Calculated properties

| formula | symmetry | theory | heat of formation [eV per atom] | lab value |
|---|---|---|---|---|
| LuNi | Pnma | MACE-MPA-0 (a learned potential that was trained on PBE), at its own relaxed structure and not DFT's | -0.53 | formation enthalpy = -95 kJ/mol, or -0.49 eV per atom (by high-temperature direct synthesis calorimetry) |
| Ba₈PdPt₃ | R3̄m | r2SCAN+rVV10 | -0.61 | - |